* Ta3W2Si3 (space group P63/mcm): PBE ΔHf -0.39 eV atom⁻¹
* hexagonal Al1 B1 Ga2 N4 (space group P-6m2, hexagonal): MACE-MPA-0 (machine-learned potential) (remark: doubtful: it includes the strain energy of another functional's geometry) ΔHf -0.11 eV atom⁻¹
* xenotime yttrium phosphate: rSCAN ΔHf -3.37 eV atom⁻¹
* monoclinic Ag1 Ga1 S1 Se1 (space group P2_1/c, monoclinic): PBE ΔHf -0.40 eV atom⁻¹
* BaInAl3 (space group I4mm): r2SCAN ΔHf -0.32 eV atom⁻¹
* rhombohedral Pt1 Te1 (space group R3m, rhombohedral): r2SCAN+rVV10 ΔHf -0.28 eV atom⁻¹
* trigonal Cl6 Re1 V1 (space group P-31m, trigonal): r2SCAN ΔHf -1.23 eV atom⁻¹
* orthorhombic Ir2 La1 P2 Y1 (space group Imm2, orthorhombic): r2SCAN ΔHf -1.31 eV atom⁻¹
* rhombohedral H1 Hf2 Nb1 S6 (space group R3m, rhombohedral): r2SCAN+D4 ΔHf -1.44 eV atom⁻¹
* Mg4AsCl5 (space group C2/m): r2SCAN+rVV10 ΔHf -1.80 eV atom⁻¹
* trigonal N1 Ti6 (space group P-31c, trigonal): r2SCAN ΔHf -0.61 eV atom⁻¹
* MgCdGeSe4 (space group I-4): r2SCAN ΔHf -0.75 eV atom⁻¹
* tetragonal Mg1 Pb2 S2 Se1 (space group I4/mmm, tetragonal): r2SCAN+rVV10 (remark: doubtful: it includes the strain energy of another functional's geometry) ΔHf -0.95 eV atom⁻¹
* tetragonal Ge1 Hg2 Se4 (space group I-42m, tetragonal): PBE ΔHf -0.17 eV atom⁻¹
* orthorhombic La4 Ru1 Sc2 Si3 (space group Immm, orthorhombic), NM calculation: r2SCAN ΔHf -0.59 eV atom⁻¹
* zinc-blende CdSe (space group F-43m): r2SCAN ΔHf -0.75 eV atom⁻¹ [lab value: CdSe (P63mc): formation enthalpy -136.4 kJ/mol]
* NiB (space group Pnma): r2SCAN ΔHf -0.24 eV atom⁻¹ [lab value: NiB (Cmcm): formation enthalpy -46 kJ/mol (quoted from thermochemical reference data)]
* rhombohedral Ca1 P2 Se6 Sn1 (space group R3, rhombohedral): r2SCAN ΔHf -0.64 eV atom⁻¹
* cubic NaTaF6 (sodium hexafluorotantalate) (space group Fm-3m, cubic): r2SCAN ΔHf -3.47 eV atom⁻¹
* tetragonal Al1 N2 Ru1 (space group P-4m2, tetragonal): PBEsol (remark: doubtful) ΔHf -0.32 eV atom⁻¹
* monoclinic F7 N2 Na1 W2 (space group Cm, monoclinic): r2SCAN ΔHf -2.25 eV atom⁻¹
* rhombohedral CuBr (copper(I) bromide) (space group R3m, rhombohedral): rev-vdW-DF2 ΔHf -0.19 eV atom⁻¹ [lab value: CuBr (F-43m): formation enthalpy -105 kJ/mol, or -0.544 eV/atom (single crystal, 298.15 K)]
* orthorhombic Ir3 Sb3 Th1 Zr2 (space group Imm2, orthorhombic): r2SCAN+D4 ΔHf -1.05 eV atom⁻¹
* hexagonal Ge1 Li3 (space group P6_3/mmc, hexagonal): r2SCAN ΔHf -0.29 eV atom⁻¹
* rhombohedral B1 Sn1 Ti2 (space group R-3m, rhombohedral): r2SCAN ΔHf -0.57 eV atom⁻¹
* tetragonal H2 Ni1 Ti2 (space group I4/mmm, tetragonal): r2SCAN ΔHf -0.43 eV atom⁻¹
* Mg2CdZn2O5 (space group R3m), R3m order with 30% unlike pairs: PBEsol+D3 (remark: doubtful: it includes the strain energy of another functional's geometry) ΔHf -1.89 eV atom⁻¹
* Bi2Te3 (space group P-3m1): PBE ΔHf -0.24 eV atom⁻¹ [lab value: Bi2Te3 (R-3m): formation enthalpy -77.4 kJ/mol (298 K)]
* monoclinic Al1 Se3 Y1 (space group C2/m, monoclinic): rev-vdW-DF2 ΔHf -1.35 eV atom⁻¹
* orthorhombic Cs1 Mo2 O8 Tm1 (space group Pccm, orthorhombic): r2SCAN ΔHf -2.67 eV atom⁻¹
* tetragonal Cl1 Mg1 Ru1 Y2 (space group P4/nmm, tetragonal), NM calculation: r2SCAN+rVV10 ΔHf -0.86 eV atom⁻¹
* tetragonal O6 Pb1 Sn5 (space group P4mm, tetragonal): HSE06 ΔHf -1.18 eV atom⁻¹